Simulation summary

## Mn2Fe3Co (space group P4/nmm)
DFT (r2SCAN) results
ΔH_f: -0.06 eV per atom

## ZrNbTc (space group I4mm)
DFT (r2SCAN) results
ΔH_f: -0.30 eV per atom

## Sr2MnNbO6 (space group I4/mmm)
DFT (r2SCAN) results
ΔH_f: -2.96 eV per atom

## SbTeO5F (space group Imma)
DFT (r2SCAN) results
ΔH_f: -1.28 eV per atom

## ThUO2N2 (space group R-3m)
r2SCAN+rVV10 results
ΔH_f: -2.82 eV per atom

## KTa2Se4 (space group Imm2)
DFT (r2SCAN) results
ΔH_f: -1.12 eV per atom

## TiAgGa2 (space group P-6m2)
DFT (PBEsol) results
ΔH_f: -0.24 eV per atom

## Sr2YbTaO6 (space group P2_1/c)
DFT (r2SCAN) results
ΔH_f: -3.38 eV per atom

## Tl4GaCl5 (space group R-3m)
DFT (PBE) results
ΔH_f: -0.98 eV per atom

## Pb2SnF6 (space group Pm)
DFT (r2SCAN) results
ΔH_f: -2.46 eV per atom

## VReF6 (space group R-3)
DFT (PBE) results
ΔH_f: -2.24 eV per atom

## LiCuSn4Te5 (space group I-4)
DFT (r2SCAN) results
ΔH_f: -0.30 eV per atom

## V2Mo3Zn8Al7 (space group I4/mmm)
DFT (r2SCAN) results
ΔH_f: -0.22 eV per atom

## YZr2TaO8 (space group P2/c)
hybrid DFT (HSE06) results
ΔH_f: -3.44 eV per atom

## InI (space group P6_3/mmc)
DFT-LDA results
ΔH_f: -0.61 eV per atom
experiment: InI (Cmcm): formation enthalpy -116 kJ/mol (298 K)

## TiAgCuAl (space group P4mm)
DFT (PBE) results
ΔH_f: -0.16 eV per atom

## ZrTiSi (space group R3m)
DFT (PBE) results
ΔH_f: -0.28 eV per atom

## Li8Bi2O7 (space group C2/m)
DFT (r2SCAN) results
ΔH_f: -1.76 eV per atom

## MgCuGe (space group F-43m)
DFT (r2SCAN) results
ΔH_f: -0.14 eV per atom

## TlZnBr4 (space group P-3)
r2SCAN+rVV10 results
ΔH_f: -0.82 eV per atom

## WReB2 (space group Amm2), NSP calculation
DFT (r2SCAN) results
ΔH_f: -0.22 eV per atom

## TiTaAl2 (space group P4/mmm)
LAK results
remark: doubtful: it includes the strain energy of another functional's geometry
ΔH_f: -0.37 eV per atom

## RbNaZrSe3 (space group C2/c)
r2SCAN+rVV10 results
ΔH_f: -1.53 eV per atom

## SrPbO3 (space group Imma)
LAK results
ΔH_f: -1.99 eV per atom
experiment: SrPbO3 (Pnma): formation enthalpy -949.4 kJ/mol (powder, 298.15 K, isoperibol solution calorimetry in 6M HCl)